Computed values

Sm(HSeO3)(SeO3)·2H2O (P212121, #19) by r2SCAN+rVV10 (remark: 4f levels left out) => hull distance 6 meV per atom, crystal density 3.88 g cm⁻³
Pd2SrP2 (I4/mmm, #139) by DFT-r2SCAN => volume-normalized absorption cross section of a small nanosphere in water (400–700 nm) 19 μm²/μm³, volume-normalized absorption cross section of a small nanosphere in water (700–1350 nm) 11 μm²/μm³
Cu2BeSiTe4 (I-4, #82) by r2SCAN50+SOC => calculated bandgap 3.59 eV
As2STeSe (P2/m, #10), lattice parameters set to Sb2STeSe values by rVV10 => calculated bandgap 0.00 eV
α-ThSi2-type LaGe2 (I41/amd) by DFT-r2SCAN => Ge 4p electron count per atom (filled states) 2.7, barycentre of the filled part of the Ge 4p band referenced to the Fermi energy -3.36 eV
RhV2Nb (P42/mmc, #131) by DFT-r2SCAN => ε1 at 633 nm -11, ε″(633 nm) 44
half-Heusler NiErSb (F-43m, #216) by DFT-r2SCAN => cell volume per atom 20.5 Å³ per atom; vs observed: volume = 20.55 Å³/atom (diffraction)
Ag2Ga2Te3Se (C2), Te vacancy, site 2a at 0 0.71 0 by DFT-HSE06 => trap level Et − Ev (2+/0) 0.40 eV, trap depth Ec − Et (2+/0) 0.86 eV, acceptor ionization energy (0/1-) 0.82 eV, trap depth Ec − Et (0/1-) 0.44 eV, trap level Et − Ev (1-/2-) 0.99 eV, trap depth Ec − Et (1-/2-) 0.27 eV